Computed values

zirconium niobium molybdenum carbide ZrNbMoC₂ [No. 160] | r²SCAN | average DOS within approximately ±0.2 eV of the Fermi level: 0.270 states/eV per atom | G<sub>VRH</sub>: 129.9 GPa | VRH-averaged elastic modulus E: 327.6 GPa | elastic stiffness constant C<sub>11</sub>: 439.3 GPa | elastic stiffness constant C<sub>12</sub>: 103.8 GPa | elastic stiffness constant C<sub>13</sub>: 136.2 GPa
NaN<sub>3</sub> (sodium azide) [R-3m, no. 166], -1.6% biaxial strain in the (0001) plane | GGA-PBEsol | energy difference ΔE with respect to the unstrained lattice: 1.257 meV per atom | mean in-plane stress (negative in compression): -0.646 GPa
CsCl-type AlRh, on the lattice of FeRh | DFT-LDA (remark: doubtful) | average DOS within approximately ±0.2 eV of the Fermi level: 0.267 states/eV per atom | ⟨v<sub>F</sub>⟩: 5.520 10⁵ m/s
SiO2 [I41/amd] | PET-MAD-S 1.6 (machine-learned potential) | directionally averaged lattice thermal conductivity κ<sub>L</sub> at 300 K: 77.92 W/m·K | κ<sub>lat</sub> ⊥ c at 300 K: 79.05 W/m·K | κ<sub>L</sub> along the c axis at 300 K: 75.66 W/m·K | Tr(κ<sub>L</sub>)/3 at 300 K with zero isotopic mass variance: 78.82 W/m·K; vs experimental value: SiO2 (P3221): thermal conductivity 12.1 W/(m K) (along c, 295 K, lock-in micro-thermography); SiO2 (amorphous, vitreous silica): thermal conductivity 1.38 W/(m K) (298 K); SiO2 (hexagonal): thermal conductivity 6.8 W/(m K) (in the basal plane, 298 K)
CeCoAl<sub>2</sub> [Cmcm, no. 63] | r²SCAN | ρ: 5.63 g/cm^3 | energy above the convex hull of competing phases: 161 meV per atom | cohesive energy per atom: 4.31 eV per atom | total DOS at the Fermi energy: 0.77 per eV per atom
MgGeN<sub>2</sub> (magnesium germanium nitride) [R-3m, no. 166] | r²SCAN | calculated E<sub>gap</sub>: 3.0 eV; vs experimental value: MgGeN2 (Pna21): band gap 4.28 eV (film, optical transmittance)
LiZnF3 [Pnma] | r²SCAN | calculated E<sub>gap</sub>: 4.9 eV
IrTe6Br3 [R-3c], gap: HSE06, wavelength: 589, thickness: 500 | HSE06 (with PBE's spin-orbit coupling added) | calculated direct–fundamental bandgap difference ΔE<sub>g</sub> with spin-orbit coupling (SOC): 0.28 eV
MoBr<sub>2</sub>F [C2/m, no. 12] | r²SCAN+rVV10 | maximum local magnetic moment: 1.32 μB | magnetisation μ<sub>0M</sub>: 0.00 T | energy change from FM to the most stable non-FM ordering: -244 meV per magnetic atom
ZnTe:Li,Al ([Li] = 10^18 cm⁻³, [Al] = 10^20.6 cm⁻³) grown at 1000 °C with anion share 0.4 | VASP (PBEsol with hybrid band edges) | log10 of the hole concentration in cm⁻³: 16.63 | decimal logarithm of the solubility in atoms per cubic centimetre: 21.17 | thermodynamic supersaturation: -0.0926 eV
Rb<sub>6</sub>MoN<sub>4</sub> [P6<sub>3</sub>mc, no. 186] | r²SCAN+rVV10 | formation energy: -0.3 eV per atom
Zn<sub>16</sub>PoS<sub>15</sub> [I-43m, no. 217] | r²SCAN | ρ: 4.46 g/cm^3 | energy above the convex hull of competing phases: 23 meV per atom | cohesive energy per atom: 3.11 eV per atom